First-principles data

## C₈H₇SbO₂ (No. 4)
HSEsol results
calculated lowest direct bandgap: 3.258 eV

## TaNiGa (F-43m), +2% biaxial strain in the (001) plane
DFT-HSE06 results
calculated lowest direct bandgap: 0.297 eV
E_strained − E_unstrained: 12.36 meV/atom
mean in-plane stress σ∥ (positive = tensile): 6.269 GPa

## spinel Si₃N₄, (111)-plane biaxial strain: -1.5%
DFT-HSE06 results
calculated lowest direct bandgap: 4.793 eV
median ħω of optical transitions: 12.50 eV
E_strained − E_unstrained: 10.72 meV/atom
mean in-plane stress σ∥ (positive = tensile): -14.12 GPa
lab value: unstrained Si3N4 (Fd-3m): band gap 5.05 eV

## ZnB₂C₈N₈ (No. 164), sheet, layer number N = 1
r2SCAN+D4 results
calculated lowest direct bandgap: 5.744 eV

## TiTeHI (No. 160), constrained to the TiSeHI lattice
DFT-r2SCAN results
calculated lowest direct bandgap: 1.623 eV

## SrMg₃SnN₄ (No. 8)
DFT-HSE06 results
calculated lowest direct bandgap: 2.122 eV

## BeCd₂Hg₂Se₅ (No. 119)
DFT-HSE06 results
calculated lowest direct bandgap: 0.895 eV

## K₂PdSe₂ (No. 71)
TASK results
calculated lowest direct bandgap: 1.778 eV

## BaSrMgAs₂ (No. 36)
DFT-HSE06 results
calculated lowest direct bandgap: 1.762 eV

## cubic K₂LiAlF₆ (No. 225)
DFT-HSE06 results
calculated lowest direct bandgap: 10.27 eV

## ScGaAlN₃ (No. 107), (110)-plane biaxial strain: +1.5%
PBE0 results
calculated lowest direct bandgap: 2.782 eV

## HfSSe (P3m1), at 2 GPa
PBEsol0 results
calculated lowest direct bandgap: 2.481 eV

## LiGaSe2 (I-42d)
RS-DDH results
calculated lowest direct bandgap: 3.466 eV
lab value: band gap 3.3 eV (powder, diffuse reflectance)

## LuZnPO (No. 166), constrained to the LaZnPO lattice
DFT-HSE06 results
calculated lowest direct bandgap: 1.532 eV

## SrSiN₂ (No. 122)
GW (G0W0@HSE06) results
calculated lowest direct bandgap: 5.418 eV
lab value: SrSiN2 (P21/c): optical gap 4.2 eV (roughly, at an unstated temperature)

## NaBrF2 (P63/mmc), -1.5% uniaxial strain along [0001], other dimensions held
DD-r2SCANH results
calculated lowest direct bandgap: 5.697 eV